{"compound": "orthorhombic CoNiZr", "space_group": "#63", "method": "GGA-PBEsol", "lowest zone-centre optic mode frequency (negative when imaginary) [cm⁻¹]": 118.5}
{"compound": "Rb4AlGa3Si2Ge2", "space_group": "Imm2", "system": "+2.4% uniaxial strain along [001]", "method": "r²SCAN", "lowest zone-centre optic mode frequency (negative when imaginary) [cm⁻¹]": 45.75}
{"compound": "rhombohedral Cd₃S₄SeZn₂", "space_group": "#160", "method": "Stillinger-Weber (force field)", "lowest zone-centre optic mode frequency (negative when imaginary) [cm⁻¹]": 47.43}
{"compound": "tetragonal CGaSc₂Zr", "space_group": "#123", "method": "HISS", "lowest zone-centre optic mode frequency (negative when imaginary) [cm⁻¹]": 137.8}
{"compound": "rhombohedral TlPF₆ (thallium hexafluorophosphate)", "space_group": "#148", "system": "same cell size and shape as TlAsF₆", "method": "GGA-PBEsol", "lowest zone-centre optic mode frequency (negative when imaginary) [cm⁻¹]": 22.98, "average high-frequency dielectric constant": 2.210, "long-wavelength index of refraction (isotropic average)": 1.487, "birefringence (ne − no)": 0.040}
{"compound": "cubic rubidium hexafluorogermanate", "method": "GGA-PBEsol", "lowest zone-centre optic mode frequency (negative when imaginary) [cm⁻¹]": 59.00}
{"compound": "ZnAlSbTe", "space_group": "R3m", "system": "+1% uniaxial strain along [1-100]", "method": "r²SCAN", "lowest zone-centre optic mode frequency (negative when imaginary) [cm⁻¹]": 48.18, "average high-frequency dielectric constant": 9.080, "long-wavelength index of refraction (isotropic average)": 3.013}
{"compound": "hexagonal GaGeK", "space_group": "#194", "method": "GGA-PBEsol", "lowest zone-centre optic mode frequency (negative when imaginary) [cm⁻¹]": 40.67}
{"compound": "monoclinic ScTaO₄ (scandium tantalate)", "space_group": "#15", "system": "under biaxial strain of -1.2% in the (001) plane", "method": "HSE", "lowest zone-centre optic mode frequency (negative when imaginary) [cm⁻¹]": 116.8}
{"compound": "orthorhombic CuI₂Rb₃", "space_group": "#71", "method": "HSE", "lowest zone-centre optic mode frequency (negative when imaginary) [cm⁻¹]": 36.90}
{"compound": "monoclinic Cl₂GaI", "space_group": "#12", "system": "pressurized to 3 GPa", "method": "rVV10", "lowest zone-centre optic mode frequency (negative when imaginary) [cm⁻¹]": 10.60}
{"compound": "orthorhombic BGa₃P₄", "space_group": "#38", "method": "PET-OMat-S (machine-learned potential)", "lowest zone-centre optic mode frequency (negative when imaginary) [cm⁻¹]": 67.76}
{"compound": "Y2LuAlO6", "space_group": "R-3", "method": "PET-OMat-S (machine-learned potential)", "lowest zone-centre optic mode frequency (negative when imaginary) [cm⁻¹]": 127.9, "orientation-averaged phonon thermal conductivity at 300 K [W/(m·K)]": 5.873, "lattice thermal conductivity perpendicular to the c axis at 300 K [W/(m·K)]": 5.941, "c-axis phonon thermal conductivity κph at T = 300 K [W/(m·K)]": 5.738, "κl,avg (300 K, no isotope scattering) [W/(m·K)]": 5.874}
{"compound": "rhombohedral AlIn₆P₅Sb₂", "space_group": "#160", "method": "MACE-MPA-0+D3(BJ) (machine-learned potential)", "lowest zone-centre optic mode frequency (negative when imaginary) [cm⁻¹]": 22.26}
{"compound": "CsRb3AuICl2", "space_group": "Pm", "method": "MACE-MPA-0+D3(BJ) (machine-learned potential)", "lowest zone-centre optic mode frequency (negative when imaginary) [cm⁻¹]": 21.25}
{"compound": "Na2SnI4", "space_group": "Cmmm", "method": "GGA-PBEsol", "lowest zone-centre optic mode frequency (negative when imaginary) [cm⁻¹]": 31.59}
{"compound": "Tl4SbBi3", "space_group": "P-43m", "method": "HSE12s", "lowest zone-centre optic mode frequency (negative when imaginary) [cm⁻¹]": 11.74}
{"compound": "trigonal Al₉CuRh₂", "space_group": "#164", "method": "HSE12s", "lowest zone-centre optic mode frequency (negative when imaginary) [cm⁻¹]": 63.13}
{"compound": "hexagonal Ru₃W", "space_group": "#194", "method": "HSE", "lowest zone-centre optic mode frequency (negative when imaginary) [cm⁻¹]": 72.24}
{"compound": "orthorhombic NbNiTi", "space_group": "#46", "method": "GGA-PBEsol", "lowest zone-centre optic mode frequency (negative when imaginary) [cm⁻¹]": 136.5, "electron-phonon coupling constant λ": 0.564, "electron MFP at 300 K [nm]": 2.069}
{"compound": "rhombohedral Cr₃MnTa₂", "space_group": "#166", "method": "HSE", "lowest zone-centre optic mode frequency (negative when imaginary) [cm⁻¹]": 140.7}
{"compound": "CdCN2", "space_group": "R-3m", "system": "+1.2% shear strain between [11-20] and [1-100]", "method": "r²SCAN", "lowest zone-centre optic mode frequency (negative when imaginary) [cm⁻¹]": 191.7, "average high-frequency dielectric constant": 4.143, "long-wavelength index of refraction (isotropic average)": 2.035}
{"compound": "orthorhombic InPO₄ (indium phosphate)", "space_group": "#20", "method": "SevenNet-0+D3(BJ) (machine-learned potential)", "lowest zone-centre optic mode frequency (negative when imaginary) [cm⁻¹]": 52.60}
{"compound": "trigonal SiC (silicon carbide)", "space_group": "#156", "system": "under biaxial strain of +1.5% in the (112̄0) plane", "method": "r²SCAN", "lowest zone-centre optic mode frequency (negative when imaginary) [cm⁻¹]": 169.8}
{"compound": "CaC2-type yttrium dicarbide", "system": "uniaxially strained by +2% along [110], zero transverse strain", "method": "r²SCAN", "lowest zone-centre optic mode frequency (negative when imaginary) [cm⁻¹]": 292.7}
{"compound": "anatase titanium dioxide", "system": "uniaxial strain ε = +1.5% along [110]", "measured": "TiO2 (I41/amd): thermal conductivity 13.9 W/(m K) (film, 345 nm, in the basal plane, 295 K, beam-offset time-domain thermoreflectance), thermal conductivity 4.3 W/(m K) (film, 345 nm, along c, 295 K, time-domain thermoreflectance); TiO2 (anatase, I41/amd): thermal conductivity 5.7 W/(m K) (300 nm polycrystalline sputtered film, through-thickness, electrical conductivity below 3 S/m, pulsed light heating thermoreflectance)", "method": "GGA-PBEsol", "lowest zone-centre optic mode frequency (negative when imaginary) [cm⁻¹]": 123.5, "orientation-averaged phonon thermal conductivity at 300 K [W/(m·K)]": 8.896, "lattice thermal conductivity perpendicular to the c axis at 300 K [W/(m·K)]": 10.82, "c-axis phonon thermal conductivity κph at T = 300 K [W/(m·K)]": 5.040, "κl,avg (300 K, no isotope scattering) [W/(m·K)]": 8.922}
{"compound": "hexagonal Au₅Mn", "space_group": "#189", "method": "MACE-MPA-0 (machine-learned potential)", "lowest zone-centre optic mode frequency (negative when imaginary) [cm⁻¹]": 45.46}
{"compound": "tetragonal BaCuLaO₄", "space_group": "#107", "system": "+3% equibiaxial strain in (001), other strain components zero", "method": "GGA-PBEsol", "lowest zone-centre optic mode frequency (negative when imaginary) [cm⁻¹]": 63.93}
{"compound": "orthorhombic O (oxygen)", "space_group": "#63", "system": "pressurized to 3 GPa", "method": "vdW-DF-cx", "lowest zone-centre optic mode frequency (negative when imaginary) [cm⁻¹]": 136.7}
{"compound": "cubic Co₂SnZn", "space_group": "#225", "system": "under biaxial strain of +0.8% in the (110) plane", "method": "PET-OMat-S (machine-learned potential)", "lowest zone-centre optic mode frequency (negative when imaginary) [cm⁻¹]": 162.7}
{"compound": "hexagonal TiSe₂ (titanium diselenide)", "space_group": "#186", "method": "r²SCAN+D3(BJ)", "lowest zone-centre optic mode frequency (negative when imaginary) [cm⁻¹]": 22.37}
{"compound": "orthorhombic Cd₂MgS₃", "space_group": "#71", "system": "[010]–[001] shear strain: +1.5%", "method": "r²SCAN", "lowest zone-centre optic mode frequency (negative when imaginary) [cm⁻¹]": 82.43, "orientation-averaged phonon thermal conductivity at 300 K [W/(m·K)]": 2.740, "κl,avg (300 K, no isotope scattering) [W/(m·K)]": 2.752}